compound & symmetry & functional & result & lab value \\
\hline
wurtz-stannite Li$_2$CdSnS$_4$ & - & HSE06 hybrid DFT & calculated VBM–CBM gap 3.07 eV & band gap = 3.26 eV (powder, diffuse reflectance) \\
Ca8CuZn2 & Cm & r2SCAN meta-GGA & energy above hull (E$_{hull}$) 90 meV/atom; cohesive energy 2.16 eV/atom; density 2.30 g cm⁻³ & - \\